First-principles data

[HSE06 hybrid DFT] Ca2O7Ta2 (Fd-3m): theoretical direct band gap = 3.80 eV
[r2SCAN meta-GGA] Pu(TeO3)2 (P21/c): theoretical direct band gap = 1.30 eV, theoretical band gap in the presence of spin-orbit coupling = 1.34 eV
[HSE06 hybrid DFT] Ba4O7Y2 (P21/c): theoretical direct band gap = 4.54 eV, theoretical band gap in the presence of spin-orbit coupling = 4.53 eV
[HSE06 hybrid DFT] AsOYZn (R-3m): theoretical direct band gap = 1.55 eV, theoretical band gap in the presence of spin-orbit coupling = 1.38 eV; vs observed: AsOYZn (P4/nmm): band gap = 1.9 eV (optical)
[HSE06 hybrid DFT] AlCl4H4N (I41/a): theoretical direct band gap = 6.73 eV, theoretical band gap in the presence of spin-orbit coupling = 6.72 eV
[HSE06 hybrid DFT] PrBr2Cl (P21/m) (remark: 4f levels left out): theoretical direct band gap = 4.69 eV
[HSE06 hybrid DFT] K3Nb2O9U (P-3m1): theoretical direct band gap = 2.90 eV
[r2SCAN meta-GGA] LaYGa2O6 (I-4): theoretical direct band gap = 4.00 eV
[HSE06 hybrid DFT] MgCrTi(PO4)3 (R3c): theoretical direct band gap = 3.85 eV
[r²SCAN+U] F2Mn3O4 (Cm): theoretical direct band gap = 1.15 eV
[HSE06 hybrid DFT] Cd2ZnS3 (Imm2): theoretical direct band gap = 2.40 eV
[r2SCAN meta-GGA] CsBeF3 (Pnma): theoretical direct band gap = 7.70 eV
[HSE06 hybrid DFT] AlInO3 (Pnma): theoretical direct band gap = 4.13 eV, theoretical band gap in the presence of spin-orbit coupling = 4.13 eV
[HSE06 hybrid DFT] BC4LiO8 (Pnma): theoretical direct band gap = 5.30 eV, theoretical band gap in the presence of spin-orbit coupling = 5.27 eV
[HSE06 hybrid DFT] C42H18F8O4 (P-1): theoretical direct band gap = 1.66 eV, theoretical band gap in the presence of spin-orbit coupling = 1.64 eV
[HSE06 hybrid DFT] Cs4Cu3F10 (C2): theoretical direct band gap = 4.45 eV
[r2SCAN meta-GGA] AgGaMo2O8 (P-3m1): theoretical direct band gap = 3.41 eV
[HSE06 hybrid DFT] GeO4Tc (P21/c): theoretical direct band gap = 2.84 eV
[r²SCAN+rVV10] Cs3Rb2NaBr6 (C2/m): theoretical direct band gap = 4.72 eV
[HSE06 hybrid DFT] BaTi5O11 (P21/c): theoretical direct band gap = 4.29 eV, theoretical band gap in the presence of spin-orbit coupling = 4.28 eV
[r²SCAN+rVV10] Fe2HfSe4 (C2/m): theoretical direct band gap = 0.42 eV
[HSE06 hybrid DFT] Mn2(TeO3)Br2 (P21/m): theoretical direct band gap = 3.87 eV, theoretical band gap in the presence of spin-orbit coupling = 3.77 eV
[HSE06 hybrid DFT] Ba3CdU2S9 (P-3m1): theoretical direct band gap = 2.02 eV
[HSE06 hybrid DFT] Hg4MnSeTe4 (I-4): theoretical direct band gap = 0.63 eV
[HSE06 hybrid DFT] GaO3V (Pnma): theoretical direct band gap = 2.85 eV
[r²SCAN+rVV10] AuI3K4 (Cmmm): theoretical direct band gap = 3.46 eV, theoretical band gap in the presence of spin-orbit coupling = 3.37 eV
[HSE06 hybrid DFT] Ba2PtO3 (Immm): theoretical direct band gap = 1.93 eV, theoretical band gap in the presence of spin-orbit coupling = 1.71 eV, theoretical spin-orbit-corrected direct band-gap energy = 1.78 eV
[HSE06 hybrid DFT] AlBa3N3 (P63/m): theoretical direct band gap = 1.25 eV, theoretical band gap in the presence of spin-orbit coupling = 1.09 eV, D_calc = 4.81 g/cm³, decomposition energy ΔEd (compound minus competing phases) = 88 meV per atom
[HSE06 hybrid DFT] C5H4CdN2O5 (P21/c): theoretical direct band gap = 4.13 eV, theoretical band gap in the presence of spin-orbit coupling = 4.13 eV
[r²SCAN+rVV10] CdNpRbTe3 (P21/m): theoretical direct band gap = 0.99 eV
[HSE06 hybrid DFT] BrIMoO2 (Cc): theoretical direct band gap = 1.01 eV, theoretical band gap in the presence of spin-orbit coupling = 0.74 eV, theoretical spin-orbit-corrected direct band-gap energy = 0.88 eV
[HSE06 hybrid DFT] O3SbY3 (C2/m): theoretical direct band gap = 1.46 eV, theoretical band gap in the presence of spin-orbit coupling = 0.95 eV, theoretical spin-orbit-corrected direct band-gap energy = 1.46 eV